Computed values

crystal & symmetry & system & method & result & expt. \\
\hline
hexagonal BaFeO₃ & - & Na replacing Ba (NaBa) (site 2 of 2), substitution level 1/6 & DFT (r2SCAN) & D(E) averaged from about 0.4 eV below to about 0.4 eV above E_F 0.171 states/eV per atom; spin polarization around the Fermi energy -90.48 %; total magnetization of the cell 21 μB; maximum local spin moment 3.778 μB & - \\
orthorhombic Zr₃SbN & Cmcm & - & DFT (r2SCAN) & magnitude of e²qQ/h at the N site 0.732 MHz; highest ν_NQR(N) 0.691 MHz & - \\
L21 NbCo₂Al & - & ε_[001] = -0.5%, uniaxial & DFT (PBEsol) & D(E) averaged from about 0.2 eV below to about 0.2 eV above E_F 0.395 states/eV per atom; ⟨v_F⟩ 2.896 10⁵ m/s; spin polarization around the Fermi energy 38.79 %; maximum local spin moment 1.028 μB; ΔE vs. the undeformed cell 0.216 meV atom⁻¹; uniaxial stress (+ tensile, − compressive) -1.002 GPa & unstrained NbCo2Al (Fm-3m): ordered moment = 0.67 μB (for Co) \\
Eu2CdZn & P4/mmm & - & DFT (r2SCAN) & absorption cross section per unit volume of a small sphere in water from 400 to 700 nm 24 μm²/μm³; absorption cross section per unit volume of a small sphere in water from 700 to 1350 nm 6.9 μm²/μm³ & - \\
monoclinic Ba₂Ti₆O₁₃ & C2/m & (20-1) face, O termination above O and Ba, from the bulk band edges & r²SCAN+U & surface EA 2.5 eV & - \\
cubic Ra₃SnO & Pm-3m & - & r²SCAN+rVV10 & volume per atom 36 A^3/atom & - \\
monoclinic Y₃RuSi₃ & C2/m & - & DFT (r2SCAN) & single-crystal elastic constant C44 78.9 GPa; single-crystal elastic constant C55 59.0 GPa; single-crystal elastic constant C66 78.6 GPa; single-crystal elastic constant C15 -9.7 GPa; single-crystal elastic constant C25 1.1 GPa; single-crystal elastic constant C35 6.5 GPa & - \\
AgCu3In2 & P3m1 & - & PET-OMat-S (machine-learned potential) & volume per atom 17 A^3/atom & - \\